Crystal; Space group; Theory; Remark; Result; experimental value
indium selenide (InSe); No. 166; r2SCAN+rVV10; -; "effective hole mass m_h* along the direction of largest mass 1.74 mₑ; VB1–VB2 splitting at the VBM 1.22 eV; smallest splitting between the lowest and next conduction bands near the conduction band minimum 1.69 eV; minimum energy spacing between the highest and second-highest valence bands near the band edge 1.12 eV; magnitude of the exchange splitting of the conduction band edge 0.00 eV; abs(E_v↑ − E_v↓) 0.00 eV"; InSe (3-layer polytype, R3m): hole mass = 0.73 m_e (in the basal plane, photoluminescence of acceptor levels)
Cl₆Cs₂GeMn; No. 38; r2SCAN+rVV10; -; "effective hole mass m_h* along the direction of largest mass 4.60 mₑ; VB1–VB2 splitting at the VBM 1.49 eV; smallest splitting between the lowest and next conduction bands near the conduction band minimum 0.01 eV; minimum energy spacing between the highest and second-highest valence bands near the band edge 1.30 eV; magnitude of the exchange splitting of the conduction band edge 0.00 eV; abs(E_v↑ − E_v↓) 0.00 eV"; -
LiAg3O2; Ibam; r2SCAN meta-GGA; -; "effective hole mass m_h* along the direction of largest mass 3.175 mₑ; minimum same-k energy spacing between the topmost valence band and the next near the valence band maximum 0.26 eV"; -
lithium magnesium zinc antimonide (Li₂MgZnSb₂); No. 122; r2SCAN meta-GGA; -; "effective hole mass m_h* along the direction of largest mass 0.38 mₑ; VB1–VB2 splitting at the VBM 0.00 eV; smallest splitting between the lowest and next conduction bands near the conduction band minimum 0.00 eV; minimum energy spacing between the highest and second-highest valence bands near the band edge 0.00 eV; largest r²SCAN effective mass of either carrier type along any direction 0.39 mₑ"; -
barium beryllium nitride (BaBe₂N₂); No. 140; r2SCAN meta-GGA; -; "effective hole mass m_h* along the direction of largest mass 37.65 mₑ; VB1–VB2 splitting at the VBM 0.50 eV; minimum vertical separation between the two lowest conduction bands near the CBM 0.98 eV; minimum energy spacing between the highest and second-highest valence bands near the band edge 0.04 eV; magnitude of the exchange splitting of the conduction band edge 0.00 eV; abs(E_v↑ − E_v↓) 0.00 eV"; -
AgBiBr₆Cs₂ double perovskite; -; r2SCAN+rVV10; -; "effective hole mass m_h* along the direction of largest mass 0.41 mₑ; VB1–VB2 splitting at the VBM 0.70 eV; smallest splitting between the lowest and next conduction bands near the conduction band minimum 2.06 eV; minimum energy spacing between the highest and second-highest valence bands near the band edge 0.60 eV; m*_max (electrons and holes, all directions) 0.41 mₑ; maximum DOS mass m_d* of the two carrier types 1.09 mₑ"; -
2H-Se₂W; -; r2SCAN meta-GGA; -; "effective hole mass m_h* along the direction of largest mass 1.01 mₑ; VB1–VB2 splitting at the VBM 1.07 eV; smallest splitting between the lowest and next conduction bands near the conduction band minimum 0.65 eV; minimum energy spacing between the highest and second-highest valence bands near the band edge 0.37 eV; average in-plane hole effective mass (r2SCAN) 0.77 mₑ"; Se2W (2H (Bernal-stacked) bilayer, P63/mmc): hole mass = 0.38 m_e (few layers, 2 layers, scanning SET compressibility)
cesium palladium chloride (Cs₂PdCl₆); No. 225; r2SCAN+rVV10; -; "effective hole mass m_h* along the direction of largest mass 2.60 mₑ; VB1–VB2 splitting at the VBM 0.00 eV; smallest splitting between the lowest and next conduction bands near the conduction band minimum 0.57 eV; minimum energy spacing between the highest and second-highest valence bands near the band edge 0.00 eV; averaged effective mass of the heavier carrier type (electron or hole) 2.60 mₑ"; -
Ag₃RbSeTe; No. 12; r2SCAN+rVV10; -; "effective hole mass m_h* along the direction of largest mass 7.66 mₑ; VB1–VB2 splitting at the VBM 0.30 eV; smallest splitting between the lowest and next conduction bands near the conduction band minimum 1.05 eV; minimum energy spacing between the highest and second-highest valence bands near the band edge 0.18 eV; averaged effective mass of the heavier carrier type (electron or hole) 0.44 mₑ; contrast between the preferred directions of electrons and holes 14.5"; -
I₂NbS₂; No. 2; r2SCAN+rVV10; -; "effective hole mass m_h* along the direction of largest mass 4.97 mₑ; VB1–VB2 splitting at the VBM 0.61 eV; smallest splitting between the lowest and next conduction bands near the conduction band minimum 0.46 eV; minimum energy spacing between the highest and second-highest valence bands near the band edge 0.51 eV; average in-plane hole effective mass 2.61 mₑ"; -
anti-La2O3-type Mg₃Sb₂; -; r2SCAN+rVV10; -; "effective hole mass m_h* along the direction of largest mass 1.08 mₑ; VB1–VB2 splitting at the VBM 0.42 eV; smallest splitting between the lowest and next conduction bands near the conduction band minimum 0.97 eV; minimum energy spacing between the highest and second-highest valence bands near the band edge 0.32 eV; averaged effective mass of the heavier carrier type (electron or hole) 0.29 mₑ; contrast between the preferred directions of electrons and holes 7.1"; hole mass = 0.57 m_e (hexagonal, density-of-states)
chalcopyrite As₂GeZn; No. 122; r2SCAN meta-GGA; -; "effective hole mass m_h* along the direction of largest mass 0.33 mₑ; DOS effective mass m_d* for holes 0.43 mₑ; VB1–VB2 splitting at the VBM 0.09 eV; minimum energy spacing between the highest and second-highest valence bands near the band edge 0.02 eV; averaged effective mass of the heavier carrier type (electron or hole) 0.30 mₑ"; hole mass = 0.4 m_e (chalcopyrite)
O₄SbSc; No. 65; r2SCAN meta-GGA; -; "effective hole mass m_h* along the direction of largest mass 2.138 mₑ; VB1–VB2 splitting at the VBM 0.67 eV"; -
lead bromide (PbBr₂); No. 58; r2SCAN+rVV10; -; "effective hole mass m_h* along the direction of largest mass 1.42 mₑ; VB1–VB2 splitting at the VBM 0.91 eV; smallest splitting between the lowest and next conduction bands near the conduction band minimum 0.00 eV; minimum energy spacing between the highest and second-highest valence bands near the band edge 0.53 eV; averaged effective mass of the heavier carrier type (electron or hole) 1.02 mₑ; ratio of the larger to the smaller of the average electron and hole effective masses 2.26"; -
Li4ZnTeO6; C2; r2SCAN meta-GGA; -; "effective hole mass m_h* along the direction of largest mass 16.62 mₑ; VB1–VB2 splitting at the VBM 0.30 eV; smallest splitting between the lowest and next conduction bands near the conduction band minimum 3.34 eV; minimum energy spacing between the highest and second-highest valence bands near the band edge 0.06 eV; magnitude of the exchange splitting of the conduction band edge 0.00 eV; abs(E_v↑ − E_v↓) 0.00 eV"; -
ISeY; No. 59; r2SCAN+rVV10; -; "effective hole mass m_h* along the direction of largest mass 1.04 mₑ; DOS effective mass m_d* for holes 1.55 mₑ; VB1–VB2 splitting at the VBM 0.44 eV; minimum energy spacing between the highest and second-highest valence bands near the band edge 0.01 eV; ratio of maximum to minimum in-plane electron effective mass 2.3; electron effective mass along the lightest in-plane direction 0.62 mₑ"; -
Ca2TiO4; Pmc21; r2SCAN meta-GGA; -; "effective hole mass m_h* along the direction of largest mass 9.26 mₑ; DOS effective mass m_d* for holes 9.69 mₑ; VB1–VB2 splitting at the VBM 0.07 eV; minimum energy spacing between the highest and second-highest valence bands near the band edge 0.00 eV; abs(E_v↑ − E_v↓) 0.00 eV"; -
HNaSe; No. 160; r2SCAN+rVV10; -; "effective hole mass m_h* along the direction of largest mass 1.87 mₑ; VB1–VB2 splitting at the VBM 0.00 eV; smallest splitting between the lowest and next conduction bands near the conduction band minimum 3.41 eV; minimum energy spacing between the highest and second-highest valence bands near the band edge 0.00 eV; magnitude of the exchange splitting of the conduction band edge 0.00 eV; abs(E_v↑ − E_v↓) 0.00 eV"; -
strontium gallium phosphide (SrGa₂P₂); No. 194; r2SCAN+rVV10; -; "effective hole mass m_h* along the direction of largest mass 0.37 mₑ; VB1–VB2 splitting at the VBM 1.51 eV; smallest splitting between the lowest and next conduction bands near the conduction band minimum 0.00 eV; minimum energy spacing between the highest and second-highest valence bands near the band edge 1.38 eV; averaged effective mass of the heavier carrier type (electron or hole) 0.34 mₑ; contrast between the preferred directions of electrons and holes 25.9"; -
CaO₄Te; No. 60; r2SCAN meta-GGA; -; "effective hole mass m_h* along the direction of largest mass 45.99 mₑ; VB1–VB2 splitting at the VBM 0.06 eV; smallest splitting between the lowest and next conduction bands near the conduction band minimum 0.57 eV; minimum energy spacing between the highest and second-highest valence bands near the band edge 0.00 eV; magnitude of the exchange splitting of the conduction band edge 0.00 eV; abs(E_v↑ − E_v↓) 0.00 eV"; -
ScSeI; Pmmn; r2SCAN+rVV10; -; "effective hole mass m_h* along the direction of largest mass 1.591 mₑ; VB1–VB2 splitting at the VBM 0.17 eV; limited conduction-band density-of-states mass 2.57 mₑ"; -
BaGaOSb; No. 186; r2SCAN meta-GGA; -; "effective hole mass m_h* along the direction of largest mass 4.07 mₑ; VB1–VB2 splitting at the VBM 0.00 eV; smallest splitting between the lowest and next conduction bands near the conduction band minimum 0.00 eV; minimum energy spacing between the highest and second-highest valence bands near the band edge 0.00 eV; magnitude of the exchange splitting of the conduction band edge 0.00 eV; abs(E_v↑ − E_v↓) 0.00 eV"; -
AlGeSe; No. 166; r2SCAN meta-GGA; or more; effective hole mass m_h* along the direction of largest mass 50 mₑ; -
ZnAlSbSe; Pmm2; a calculation of effective masses (r2SCAN on HSE06's structure, without spin-orbit coupling); or more; effective hole mass m_h* along the direction of largest mass 50 mₑ; -
strontium phosphide (SrP₃); No. 12; r2SCAN meta-GGA; -; "effective hole mass m_h* along the direction of largest mass 10.89 mₑ; VB1–VB2 splitting at the VBM 0.63 eV; smallest splitting between the lowest and next conduction bands near the conduction band minimum 0.44 eV; minimum energy spacing between the highest and second-highest valence bands near the band edge 0.56 eV"; -
TlIn3I4; Pm; r2SCAN+rVV10; -; "effective hole mass m_h* along the direction of largest mass 0.90 mₑ; VB1–VB2 splitting at the VBM 0.66 eV; smallest splitting between the lowest and next conduction bands near the conduction band minimum 0.78 eV; minimum energy spacing between the highest and second-highest valence bands near the band edge 0.43 eV"; -
Ga₄HP₃S; No. 31; r2SCAN+D4; or more; effective hole mass m_h* along the direction of largest mass 50 mₑ; -
potassium iron sulfide (KFeS₂); No. 15; r2SCAN meta-GGA; -; "effective hole mass m_h* along the direction of largest mass 6.106 mₑ; VB1–VB2 splitting at the VBM 0.35 eV"; -
InS₂Tl-III; No. 194; r2SCAN+rVV10; -; "effective hole mass m_h* along the direction of largest mass 2.22 mₑ; VB1–VB2 splitting at the VBM 1.05 eV; smallest splitting between the lowest and next conduction bands near the conduction band minimum 1.06 eV; minimum energy spacing between the highest and second-highest valence bands near the band edge 0.81 eV; limited conduction-band density-of-states mass 0.49 mₑ"; -
Hg2WO4; P2/c; r2SCAN+rVV10; -; "effective hole mass m_h* along the direction of largest mass 4.76 mₑ; VB1–VB2 splitting at the VBM 0.87 eV; smallest splitting between the lowest and next conduction bands near the conduction band minimum 0.33 eV; minimum energy spacing between the highest and second-highest valence bands near the band edge 0.68 eV; magnitude of the exchange splitting of the conduction band edge 0.00 eV; abs(E_v↑ − E_v↓) 0.00 eV"; -
GePdS₃; No. 12; r2SCAN+rVV10; -; "effective hole mass m_h* along the direction of largest mass 1.59 mₑ; VB1–VB2 splitting at the VBM 0.22 eV; smallest splitting between the lowest and next conduction bands near the conduction band minimum 0.19 eV; minimum energy spacing between the highest and second-highest valence bands near the band edge 0.11 eV; magnitude of the exchange splitting of the conduction band edge 0.00 eV; abs(E_v↑ − E_v↓) 0.00 eV"; -
barium tin sulfide (BaSnS₂); No. 14; r2SCAN+rVV10; -; "effective hole mass m_h* along the direction of largest mass 3.37 mₑ; VB1–VB2 splitting at the VBM 0.17 eV; smallest splitting between the lowest and next conduction bands near the conduction band minimum 0.00 eV; minimum energy spacing between the highest and second-highest valence bands near the band edge 0.00 eV; magnitude of the exchange splitting of the conduction band edge 0.00 eV; abs(E_v↑ − E_v↓) 0.00 eV"; -